Computed values

| Crystal | Space group | System | Functional | Remark | Result | expt. |
|---|---|---|---|---|---|---|
| Ga4Ni2RuY | R-3m | - | r2SCAN | - | 4d-projected local density of states at the Fermi level per eV per yttrium atom 0.52; 3d-projected local density of states at the Fermi level per eV per nickel atom 0.46; 4d-projected local density of states at the Fermi level per eV per ruthenium atom 0.66; 4s-projected local density of states at the Fermi level per eV per gallium atom 0.032; 4p-projected local density of states at the Fermi level per eV per gallium atom 0.23 | - |
| Ag2PtO3 | C2/m | - | r2SCAN | - | net magnetic moment μ 0.00 Bohr magnetons per atom | - |
| (1 1 0)-oriented AsB2P surface | P-4m2 | outermost layer a half layer of B, subsurface AsP, from the bulk band edges | r2SCAN | - | surface EA 3.54 eV | - |
| BaOSb2Sc2 | P4/mmm | - | PBEsol + spin-orbit coupling | - | superconducting transition temperature for μ* = 0.10 0.00 K; superconducting transition temperature for μ* = 0.16 0.00 K | - |
| Ba2MgWO6(111) (Fm-3m)/CdAs2(110) (I4_122) interface | - | - | r2SCAN+rVV10 with HSE06 band edges | - | VBM of the film relative to the substrate -1.92 eV; CBM of the film relative to the substrate 1.46 eV | - |
| AgBrCl | P2_1/m | +2% strain along the [010] axis, no transverse cell relaxation | rev-vdW-DF2 | - | density of states N(E) averaged over approximately E_F ± 0.2 eV 0.745 states/eV per atom | - |
| AsBa2Ge3Ru4 | Amm2 | - | r2SCAN | - | 5p orbital population per Ba atom (occupied states) 6.0; centre of gravity of the occupied Ba 5p states with respect to the Fermi energy -13.37 eV; 4d orbital population per Ru atom (occupied states) 7.6; centre of gravity of the occupied Ru 4d states with respect to the Fermi energy -2.11 eV; 4s orbital population per Ge atom (occupied states) 1.5; centre of gravity of the occupied Ge 4s states with respect to the Fermi energy -8.85 eV | - |
| Y2C(0001) (R-3m)/BaAgSb(10-10) (P6_3/mmc), fit 2 | - | - | r2SCAN+rVV10 | this method failed a lab check: work of separation | ideal work of separation (W_sep) 1.27 J m⁻² | - |
| PtSi/Si(110) Schottky junction, with Se segregation | - | - | r2SCAN with HSE06 band edges | this method failed its lab check | φ_Bn 0.21 eV; φ_Bp 0.91 eV | - |
| CaPdZn | P-62m | - | r2SCAN | - | reflectivity for light of wavelength 450 nm 51 %; reflectivity for light of wavelength 550 nm 68 %; reflectivity for light of wavelength 633 nm 74 %; reflectivity for light of wavelength 650 nm 75 % | - |
| BaO2Se2SrZn2 | P3m1 | Li on the Zn site, 1c site (2/3, 1/3, 0.77), most favorable growth conditions for the defect | r2SCAN with HSE06 band edges | further charges may be stable | formation energy for E_F in the middle of the band gap 0.24 eV | - |
| BrCGd | C2/m | - | r2SCAN+rVV10 | - | ΔE_f -1.27 eV/atom | - |
| (0 1 1)-oriented MnP-type RhSb surface | - | outermost layer Sb, subsurface Rh | r2SCAN | - | change in distance of the outermost Sb atoms from the slab midplane on relaxation -0.02 Å | - |
| IrNbP | P-62m | - | r2SCAN | - | CIELAB lightness L* 77; a* (CIELAB colour) 6; colour coordinate b* 5; CIE 1976 a,b chroma 8 | - |
| Al3B4LaO12 | R32 | T = 300 K | r2SCAN | - | percentage ratio of third-order to harmonic forces under classical thermal sampling 12; percentage contribution of four-phonon processes to the scattering of heat-carrying phonons 7; tunnelling contribution as a percentage of thermal conductivity 6 | - |
| Au4Ba2Ge3In | P-4m2 | - | r2SCAN | - | average QTAIM atomic volume of Ba 25.5 Å3; average QTAIM atomic volume of Au 25.9 Å3; average QTAIM atomic volume of In 21.1 Å3; average QTAIM atomic volume of Ge 20.0 Å3 | - |
| Hf2Ge(211) (I4/mcm)/CaO(100) (Fm-3m) | - | - | r2SCAN+rVV10 | this method failed a lab check: work of separation | ideal work of separation (W_sep) 1.02 J m⁻² | - |
| Mn6AlSi | C2/m | - | r2SCAN | - | G-modulus 66 GPa; Young's modulus 161 GPa | - |
| Se3Ta | P2_1/m | - | r2SCAN+rVV10 | - | 5d-projected local density of states at the Fermi level per eV per tantalum atom 0.38; 4p-projected local density of states at the Fermi level per eV per selenium atom 0.065 | - |
| HfGe/InP(001) Schottky junction | - | - | r2SCAN | - | interfacial energy σ 0.25 J m⁻² | - |
| B1 CaSe | - | - | HSE06+D3 | - | calculated E_g (direct) 3.95 eV; density ρ 3.98 g cm⁻³ | smallest direct gap 4.9 eV (at an unstated temperature), density 3.8 g/cm³ |
| La2O6ScY | P2_1/c | hole transport | r2SCAN + spin-orbit coupling | - | thermopower at 300 K for a doping level of 1e+18 cm⁻³ 728 μV K⁻¹; thermopower at 300 K for a doping level of 1e+19 cm⁻³ 529 μV K⁻¹; thermopower at 300 K for a doping level of 1e+20 cm⁻³ 333 μV K⁻¹; thermopower at 300 K for a doping level of 1e+21 cm⁻³ 152 μV K⁻¹ | - |
| Gd2Co7-type Ni7Pr2 | - | - | r2SCAN | - | ⟨q_Bader⟩(Pr) 1.37 e; ⟨q_Bader⟩(Ni) -0.39 e | - |
| I12NiSc7 | R-3 | - | r2SCAN+rVV10 | - | hull distance 0.0 meV/atom; atomisation energy per atom 3.86 eV/atom; density ρ 4.92 g cm⁻³; E_form (SOC) -1.254 eV/atom | - |